{"formula": "V₂MnRh₃", "sg": "Cmmm", "xc": "DFT-r2SCAN", "E_hull [meV atom⁻¹]": 13, "crystal binding energy relative to isolated atoms [eV atom⁻¹]": 5.26, "N(E_F) [per eV per atom]": 0.64, "bare electronic specific heat coefficient γ [mJ/(mol K²)]": 9.06, "theoretical density [g/cc]": 9.46}
{"formula": "V₈WGe", "sg": "P2/m", "xc": "r2SCAN, harmonic", "upper-to-lower edge frequency ratio of the lowest phonon band gap (r2SCAN, 1 if no gap)": 1, "vibrational zero-point energy at the r²SCAN level [meV atom⁻¹]": 38.7, "DFT (r2SCAN) vibrational entropy at T = 298 K [J/(mol K)]": 276}
{"formula": "Sc₃ZrRh", "sg": "C2/m", "xc": "DFT-r2SCAN", "E_hull [meV atom⁻¹]": 67, "crystal binding energy relative to isolated atoms [eV atom⁻¹]": 5.03, "N(E_F) [per eV per atom]": 0.94, "bare electronic specific heat coefficient γ [mJ/(mol K²)]": 11.10, "theoretical density [g/cc]": 5.19}
{"formula": "Sr3Cu2Sb4", "sg": "C2/m", "xc": "r2SCAN+rVV10", "E_hull [meV atom⁻¹]": 85, "crystal binding energy relative to isolated atoms [eV atom⁻¹]": 3.55, "N(E_F) [per eV per atom]": 0.011, "bare electronic specific heat coefficient γ [mJ/(mol K²)]": 0.27, "theoretical density [g/cc]": 5.70, "SOC-corrected formation energy [eV atom⁻¹]": -0.741}
{"formula": "LaAuIn", "sg": "P6̄2m", "xc": "DFT-r2SCAN", "C_V at 50 K [J/(mol K)]": 43.8, "C_V at 100 K [J/(mol K)]": 64.2, "C_V at 200 K [J/(mol K)]": 72.0, "C_V at 298 K [J/(mol K)]": 73.5, "C_V at 600 K [J/(mol K)]": 74.4, "C_V at 1000 K [J/(mol K)]": 74.7}
{"formula": "alpha-AgVO3", "sg": "C2/c", "xc": "r2SCAN+U, harmonic, at constant volume", "harmonic lattice specific heat at T = 298 K at the r²SCAN+U level [J/(mol K)]": 96.5}
{"formula": "Cu₂ZnAl", "sg": "Pmm2", "xc": "DFT-r2SCAN", "E_hull [meV atom⁻¹]": 13, "crystal binding energy relative to isolated atoms [eV atom⁻¹]": 3.39, "N(E_F) [per eV per atom]": 0.22, "bare electronic specific heat coefficient γ [mJ/(mol K²)]": 2.12, "theoretical density [g/cc]": 7.17}
{"formula": "Co₅Al₄Si", "sg": "P4/mmm", "xc": "DFT-r2SCAN", "C_V at 50 K [J/(mol K)]": 17, "C_V at 100 K [J/(mol K)]": 85, "C_V at 200 K [J/(mol K)]": 179, "C_V at 298 K [J/(mol K)]": 213, "C_V at 600 K [J/(mol K)]": 240, "C_V at 1000 K [J/(mol K)]": 246}
{"formula": "LiPd3Al", "sg": "Cmcm", "xc": "DFT-r2SCAN", "E_hull [meV atom⁻¹]": 0.0, "crystal binding energy relative to isolated atoms [eV atom⁻¹]": 4.20, "N(E_F) [per eV per atom]": 0.25, "bare electronic specific heat coefficient γ [mJ/(mol K²)]": 2.95, "theoretical density [g/cc]": 8.59}
{"formula": "ZrNi2Zn20", "sg": "Fd-3m", "xc": "DFT-r2SCAN", "E_hull [meV atom⁻¹]": 0.0, "crystal binding energy relative to isolated atoms [eV atom⁻¹]": 2.13, "N(E_F) [per eV per atom]": 0.29, "bare electronic specific heat coefficient γ [mJ/(mol K²)]": 15.4, "theoretical density [g/cc]": 7.81}
{"formula": "Rh₂Ir₃Cu", "sg": "C2/c", "xc": "DFT-r2SCAN", "E_hull [meV atom⁻¹]": 59, "crystal binding energy relative to isolated atoms [eV atom⁻¹]": 5.99, "N(E_F) [per eV per atom]": 1.16, "bare electronic specific heat coefficient γ [mJ/(mol K²)]": 16.38, "theoretical density [g/cc]": 17.05, "SOC-corrected formation energy [eV atom⁻¹]": 0.023}
{"formula": "EuTiO3Cl", "sg": "C2/m", "xc": "DFT-r2SCAN", "S_vib(50 K) [J/(mol K)]": 10.8, "S_vib(100 K) [J/(mol K)]": 38.4, "S_vib(200 K) [J/(mol K)]": 93.6, "S_vib(298 K) [J/(mol K)]": 138.0, "S_vib(600 K) [J/(mol K)]": 231.0, "S_vib(1000 K) [J/(mol K)]": 304.8}
{"formula": "TiNb₇", "sg": "I4/mmm", "xc": "DFT-r2SCAN", "E_hull [meV atom⁻¹]": 21, "crystal binding energy relative to isolated atoms [eV atom⁻¹]": 6.19, "N(E_F) [per eV per atom]": 1.59, "bare electronic specific heat coefficient γ [mJ/(mol K²)]": 30.00, "theoretical density [g/cc]": 8.09, "measured": "Nb0.875Ti0.125 (alloy, Im-3m): Sommerfeld coefficient = 8.9 mJ/(mol K²)"}
{"formula": "MgLu₃O", "sg": "Pm3̄m", "xc": "DFT-r2SCAN", "softest optical mode frequency at q = 0 (negative if unstable) [1/cm]": 109.1, "directionally averaged linear coefficient of thermal expansion (CTE) at 300 K [ppm/K]": 12.60, "Grüneisen parameter at 300 K": 1.597, "C_p(300 K) [J/(mol K)]": 119.95, "entropy (298.15 K) [J/(mol K)]": 178.55}
{"formula": "NbPdP₂", "sg": "Pnma", "xc": "DFT-r2SCAN", "E_hull [meV atom⁻¹]": 27, "crystal binding energy relative to isolated atoms [eV atom⁻¹]": 5.10, "N(E_F) [per eV per atom]": 0.22, "bare electronic specific heat coefficient γ [mJ/(mol K²)]": 2.08, "theoretical density [g/cc]": 7.23}
{"formula": "Sc₈Ga₂Bi", "sg": "C2/m", "xc": "DFT-r2SCAN", "E_hull [meV atom⁻¹]": 76, "crystal binding energy relative to isolated atoms [eV atom⁻¹]": 4.05, "N(E_F) [per eV per atom]": 0.75, "bare electronic specific heat coefficient γ [mJ/(mol K²)]": 19.6, "theoretical density [g/cc]": 4.81, "SOC-corrected formation energy [eV atom⁻¹]": -0.390}
{"formula": "γ-In2Se3", "sg": "P61", "xc": "r2SCAN+rVV10", "C_V at 50 K [J/(mol K)]": 53.0, "C_V at 100 K [J/(mol K)]": 91.0, "C_V at 200 K [J/(mol K)]": 114.0, "C_V at 298 K [J/(mol K)]": 119.5, "C_V at 600 K [J/(mol K)]": 123.5, "C_V at 1000 K [J/(mol K)]": 124.0, "measured": "In2Se3 (phase not stated): heat capacity = 126 J/(mol K)"}
{"formula": "BaRh", "sg": "Pnma", "xc": "DFT-r2SCAN", "E_hull [meV atom⁻¹]": 0.0, "crystal binding energy relative to isolated atoms [eV atom⁻¹]": 3.96, "N(E_F) [per eV per atom]": 0.45, "bare electronic specific heat coefficient γ [mJ/(mol K²)]": 2.12, "theoretical density [g/cc]": 6.63}
{"formula": "ScHf3N4", "sg": "Pm-3m", "case": "element: Sc", "xc": "r2SCAN, harmonic, at constant volume", "harmonic phonon specific heat C_ph at 298 K using the r2SCAN functional [J/(mol K)]": 156.0}
{"formula": "Ta₂O₅", "sg": "Cmmm", "case": "at p = 1.5 GPa", "xc": "DFT-PBEsol", "softest optical mode frequency at q = 0 (negative if unstable) [1/cm]": 14.92, "directionally averaged linear coefficient of thermal expansion (CTE) at 300 K [ppm/K]": -1.551, "Grüneisen parameter at 300 K": -0.477, "C_p(300 K) [J/(mol K)]": 133.21, "entropy (298.15 K) [J/(mol K)]": 143.22, "measured": "Ta2O5 (phase not stated) at ambient pressure: linear thermal expansion coefficient = 3.6 10⁻⁶/K, heat capacity = 135.2 J/(mol K) (298.15 K), standard entropy = 34.2 cal/(mol K) (298 K)"}
{"formula": "TiWInC", "sg": "P6₃mc", "xc": "PBEsol+DMFT", "Sommerfeld coefficient [mJ/(mol K²)]": 3.796}
{"formula": "YRuSi", "sg": "Pnma", "xc": "PBEsol+DMFT", "Sommerfeld coefficient [mJ/(mol K²)]": 6.174}
{"formula": "chalcopyrite LiInSe2", "sg": "I-42d", "xc": "r2SCAN+rVV10", "C_V at 50 K [J/(mol K)]": 33.6, "C_V at 100 K [J/(mol K)]": 59.6, "C_V at 200 K [J/(mol K)]": 84.0, "C_V at 298 K [J/(mol K)]": 91.6, "C_V at 600 K [J/(mol K)]": 97.6, "C_V at 1000 K [J/(mol K)]": 98.8, "measured": "LiInSe2 (Pna21): heat capacity = 95.08 J/(mol K) (295 K, calorimetry)"}
{"formula": "CoSi", "sg": "Pnma", "xc": "PBEsol+DMFT at 600 K with a fixed double counting", "relative DMFT spectral weight of the magnetic ions at the poorer gap edge (taken as 0 for no gap or a gap set by a wide band) [%]": 0.00, "electronic heat capacity coefficient by DMFT [mJ/(mol K²)]": 5.2, "measured": "CoSi (P213): Sommerfeld coefficient = 1.3 mJ/(mol K²)"}